Simulation summary

- LaCuPdAu (Pmmm): PET-OMAD-S (machine-learned potential) lowest Γ-point phonon frequency excluding acoustic modes (imaginary reported as negative) -57.97 1/cm
- Mg2Hf2AsP3 (Pm), at 1.5 GPa: PBEsol lowest Γ-point phonon frequency excluding acoustic modes (imaginary reported as negative) 57.18 1/cm
- CdGeP2 chalcopyrite, -0.5% biaxial strain in the (001) plane: PBE0 lowest Γ-point phonon frequency excluding acoustic modes (imaginary reported as negative) 67.26 1/cm
- Ta2NbAsP2 (Amm2), -2% uniaxial strain along [001]: MACE-MPA-0 (machine-learned potential) lowest Γ-point phonon frequency excluding acoustic modes (imaginary reported as negative) 92.69 1/cm
- LaYO3 (P3m1): r²SCAN lowest Γ-point phonon frequency excluding acoustic modes (imaginary reported as negative) 119.6 1/cm, average lattice thermal conductivity at room temperature 4.652 W m-1 K-1, phonon thermal conductivity perpendicular to the c-axis at room temperature 4.567 W m-1 K-1, c-axis lattice thermal conductivity at room temperature 4.822 W m-1 K-1, κl,avg (300 K, no isotope scattering) 4.653 W m-1 K-1
- Na2AgAsS4 (I-4): PBEsol lowest Γ-point phonon frequency excluding acoustic modes (imaginary reported as negative) 37.44 1/cm
- HfTi2Te6 (P-31m), -3% biaxial strain in the (0001) plane: r²SCAN+D3(BJ) lowest Γ-point phonon frequency excluding acoustic modes (imaginary reported as negative) 72.55 1/cm
- C15 TiCr2, -3% biaxial strain in the (001) plane: HSEsol lowest Γ-point phonon frequency excluding acoustic modes (imaginary reported as negative) 244.5 1/cm
- MgLiCuZn (F-43m): HSE06 lowest Γ-point phonon frequency excluding acoustic modes (imaginary reported as negative) 90.80 1/cm
- Cs2MgI4 (I4/mmm): PBEsol lowest Γ-point phonon frequency excluding acoustic modes (imaginary reported as negative) 33.12 1/cm, direction-averaged optical dielectric constant 3.521, mean long-wavelength refractive index 1.877, extraordinary minus ordinary refractive index -0.037
- CdI2-type NiO2: LDA+U (remark: doubtful: it relaxed to a cell whose proportions differ from the given one's by over 8%) lowest Γ-point phonon frequency excluding acoustic modes (imaginary reported as negative) 548.5 1/cm
- Al5AsSb4 (R3m), +2% uniaxial strain along [1-100]: r²SCAN lowest Γ-point phonon frequency excluding acoustic modes (imaginary reported as negative) 40.54 1/cm
- Ba2HoSbO6 (Fm-3m): PBEsol (remark: not the ground state) lowest Γ-point phonon frequency excluding acoustic modes (imaginary reported as negative) -70.17 1/cm
- GaBrI2 (C2/m), at 3 GPa: LDA lowest Γ-point phonon frequency excluding acoustic modes (imaginary reported as negative) 14.84 1/cm
- Ni2CuAl3 (Cmmm): PET-OMat-S (machine-learned potential) lowest Γ-point phonon frequency excluding acoustic modes (imaginary reported as negative) 74.73 1/cm
- BaFBr (Pnma): r²SCAN+D3(BJ) lowest Γ-point phonon frequency excluding acoustic modes (imaginary reported as negative) 15.46 1/cm, direction-averaged optical dielectric constant 2.631, mean long-wavelength refractive index 1.622; vs experiment: BaFBr (P4/nmm): refractive index = 1.738 (powder, at 589 nm, in the basal plane, grain immersion in white light)
- Bi2STeCl2 (P3m1), -1% uniaxial strain along [0001]: rVV10 lowest Γ-point phonon frequency excluding acoustic modes (imaginary reported as negative) 23.29 1/cm
- Ga4NAs2Sb (I-42m), at 0.5 GPa: PBEsol lowest Γ-point phonon frequency excluding acoustic modes (imaginary reported as negative) 74.23 1/cm
- Mg2Hg2ZnS5 (R3m): r²SCAN lowest Γ-point phonon frequency excluding acoustic modes (imaginary reported as negative) 19.92 1/cm
- Sc2BaSnO6 (R3), on the lattice of Sc2PbSnO6: PBEsol lowest Γ-point phonon frequency excluding acoustic modes (imaginary reported as negative) 108.8 1/cm, direction-averaged optical dielectric constant 4.709, mean long-wavelength refractive index 2.170, extraordinary minus ordinary refractive index -0.073
- spinel Mg2SiO4, -3.6% biaxial strain in the (001) plane: AM05 lowest Γ-point phonon frequency excluding acoustic modes (imaginary reported as negative) 191.0 1/cm, direction-averaged optical dielectric constant 3.015, mean long-wavelength refractive index 1.736, extraordinary minus ordinary refractive index 0.028; vs experiment: unstrained Mg2SiO4 (forsterite, Pnma): size of the birefringence = 0.035 (at 589 nm); unstrained Mg2SiO4 (olivine): refractive index = 1.651 (at 589 nm, mean index)
- Y2CrAlO6 (P4/mmm): PBEsol (remark: not the ground state) lowest Γ-point phonon frequency excluding acoustic modes (imaginary reported as negative) -268.9 1/cm
- Sr2AuAs (R3m): r²SCAN lowest Γ-point phonon frequency excluding acoustic modes (imaginary reported as negative) 52.26 1/cm, average lattice thermal conductivity at room temperature 0.898 W m-1 K-1, phonon thermal conductivity perpendicular to the c-axis at room temperature 0.982 W m-1 K-1, c-axis lattice thermal conductivity at room temperature 0.730 W m-1 K-1, κl,avg (300 K, no isotope scattering) 0.898 W m-1 K-1
- Cr2Co (Fd-3m), -1% biaxial strain in the (111) plane: HSE06 lowest Γ-point phonon frequency excluding acoustic modes (imaginary reported as negative) -262.9 1/cm
- PtPd2 (P-3m1), +1% biaxial strain in the (0001) plane: HSE12s lowest Γ-point phonon frequency excluding acoustic modes (imaginary reported as negative) 75.97 1/cm
- TaPd (P4/nmm), +3% biaxial strain in the (001) plane, other dimensions held: HISS lowest Γ-point phonon frequency excluding acoustic modes (imaginary reported as negative) 129.4 1/cm
- Y4Ti4Sn3Ge (I4mm): PBEsol lowest Γ-point phonon frequency excluding acoustic modes (imaginary reported as negative) 81.99 1/cm
- GeSiCSn (Cc): HSE06 lowest Γ-point phonon frequency excluding acoustic modes (imaginary reported as negative) 102.3 1/cm
- Cu3AsO2Se2 (C2): PBEsol lowest Γ-point phonon frequency excluding acoustic modes (imaginary reported as negative) 52.99 1/cm
- ZrSHCl (R3m), +2.4% uniaxial strain along [1-100]: r²SCAN+D3(BJ) lowest Γ-point phonon frequency excluding acoustic modes (imaginary reported as negative) 178.3 1/cm
- Sb2S2Se (R-3m): rVV10 lowest Γ-point phonon frequency excluding acoustic modes (imaginary reported as negative) 51.44 1/cm
- Hg4S3Se (I4/mmm): r²SCAN lowest Γ-point phonon frequency excluding acoustic modes (imaginary reported as negative) 39.36 1/cm